Q: What does r²SCAN give for tetragonal HfTiGe$_2$Sb$_2$ (space group P4mm)?
A: The cell volume per atom is 19.8 Å³/atom.

Q: What does r²SCAN give for CoMnCr4S8 (space group F-43m)?
A: The average on-site force constant of Co is 129 N/m, the average on-site force constant of Mn is 129 N/m, the average on-site force constant of Cr is 193 N/m and the average on-site force constant of S is 152 N/m.

Q: What does HSE06 with spin–orbit coupling give for electrons in WS2 (space group P-6m2)?
A: The Seebeck coefficient α for a doping density of 1e+18/cm³ at 300 K is -569 μV K⁻¹, the Seebeck coefficient α for a doping density of 1e+19/cm³ at 300 K is -374 μV K⁻¹, the Seebeck coefficient α for a doping density of 1e+20/cm³ at 300 K is -202 μV K⁻¹ and the Seebeck coefficient α for a doping density of 1e+21/cm³ at 300 K is -75 μV K⁻¹.

Task: estimate the r2SCAN+rVV10 result for rhombohedral Rb$_3$Sc$_3$TiSe$_8$ (space group R-3m).
Answer: formation energy relative to the convex hull 11 meV atom⁻¹, E$_{coh}$ 4.52 eV/atom and density 4.25 g cm⁻³

Task: estimate the TASK result for neutral V$_{Bi}$ (next to 1 Se and 5 Te) in triclinic Bi$_3$Sb$_3$Se$_2$Te$_7$ (space group P1) (30-atom host supercell).
Answer: calculated largest spacing between adjacent energy levels near the Fermi level 0.585 eV and calculated energy gap between occupied and unoccupied states 0.000 eV

Task: estimate the PET-OMAD-S (machine-learned potential) result for tetragonal Au$_3$Zn (space group P4/mmm).
Answer: VRH shear modulus G 19.88 GPa, VRH-averaged elastic modulus E 57.13 GPa, elastic modulus C$_{11}$ 164.7 GPa, elastic modulus C$_{12}$ 142.4 GPa, elastic modulus C$_{13}$ 145.7 GPa and elastic modulus C$_{33}$ 155.8 GPa

Task: estimate the revTPSS result for cubic zinc telluride (space group F-43m) (under uniaxial strain of -1.2% in the [001] direction).
Answer: cell volume per atom 27.9 Å³/atom
As measured, unstrained ZnTe (F-43m) has a volume of 28.08 Å³/atom (diffraction).

Task: estimate the HSE result for Mn2P4O13 (space group C2221).
Answer: maximum absolute site-projected moment within Mn spheres 3.30 Bohr magnetons

Task: estimate the LDA+U result for cubic Ba$_3$InO (space group Pm-3m).
Answer: calculated E$_{gap}$ 0.00 eV

Q: What does r²SCAN give for monoclinic MnGa$_2$AlS$_6$ (space group C2/c) (absolute temperature 300 K)?
A: The upper cut-off frequency enclosing 50% of the integrated spectral thermal conductivity κ(ω) is 45 1/cm and the upper cut-off frequency enclosing 90% of the integrated spectral thermal conductivity κ(ω) is 90 1/cm.

Q: What does r2SCAN with HSE06 band edges give for Sn$_{In}$ in monoclinic In$_7$GaO$_{12}$ (space group C2/c) (at (0, 0.71, 0.25) on a 4e lattice site) (remark: Its formation energy is below zero at every Fermi level, so either the crystal takes up this defect in bulk, or a competing phase that would limit it isn't listed)?
A: The donor level (+1/0) above E$_v$ is 2.63 eV and the donor level (+1/0) below E$_c$ is 0.02 eV.

Task: estimate the BSE on r2SCAN result for BiCuW2O8 (space group P-1) (element: O, site: O2).
Answer: BSE core-exciton binding energy of the first O K-edge peak 0.6 eV and O K-edge XLD 2.92 Mb

Q: What does r2SCAN+rVV10 with HSE06 band edges give for 1L-bismuth selenide/1L-SiH?
A: The conduction-band edge of Bi$_2$Se$_3$ above that of SiH is -2.76 eV.

Q: What does r²SCAN give for tetragonal SrAg$_2$Al$_2$ (space group I4/mmm)?
A: The ρλ along the worst axis is 17.6 ×10⁻¹⁶ Ω m².

Task: estimate the r2SCAN+rVV10 shifted to the HSE06 gap result for Ca4BiAsBr2 (space group P2/m).
Answer: calculated onset–gap separation (E$_{onset}$ − E$_{gap}$) 0.14 eV, absorption threshold for vertical transitions at α = 10 μm⁻¹ 2.39 eV, direct optical absorption coefficient α at λ = 589 nm 4.3 per μm and limiting efficiency of a 0.5-micrometre-thick solar cell based on the direct absorption spectrum 27.4 %

Q: What does r²SCAN give for cubic Ni$_{21}$Zn$_2$B$_6$ (space group Fm-3m)?
A: The compression modulus is 236 GPa.

Task: estimate the r²SCAN result for orthorhombic Ba$_2$SrTi$_3$O$_9$ (space group Cmm2).
Answer: calculated energy gap of the non-polar reference 2.19 eV

Task: estimate the HSE result for a tetragonal Ba$_2$Mn$_2$OSe$_2$F$_2$(101) slab (space group I4/mmm) (outermost layer a half layer of MnO, subsurface Ba, from the bulk band edges).
Answer: E$_{vac}$ − E$_{CBM}$ 0.86 eV

Q: What does r2SCAN+rVV10 give for tetragonal Ag$_6$TaNbTe$_8$ (space group P-4m2)?
A: The compression modulus is 23 GPa.

Task: estimate the r²SCAN result for orthorhombic KSr$_2$TaO$_5$ (space group Immm).
Answer: average K Bader charge 0.85 e, average Sr Bader charge 1.58 e, average Ta Bader charge 2.97 e and average O Bader charge -1.40 e

Q: What does r²SCAN give for monoclinic BaHBrCl (space group Pm) (under biaxial strain of -0.5% in the (001) plane)?
A: The lowest ω$_{opt}$(Γ) (< 0 if imaginary) is 46.47 1/cm, the direction-averaged optical dielectric constant is 2.995 and the orientationally averaged refractive index in the long-wavelength limit is 1.731.

Q: What does r²SCAN give for MgRhSi3 (space group Imm2)?
A: The imaginary dielectric function ε$_2$ (interband only) at 3 eV is 15 and the imaginary dielectric function ε$_2$ (interband only) at 5 eV is 12.

Task: estimate the rev-vdW-DF2 result for hexagonal ScHf$_3$Ti$_2$ (space group P-62m).
Answer: cell volume per atom 20.7 Å³/atom

Task: estimate the r2SCAN+rVV10 result for SiHSF (space group Pm).
Answer: E$_f$ -1.33 eV/atom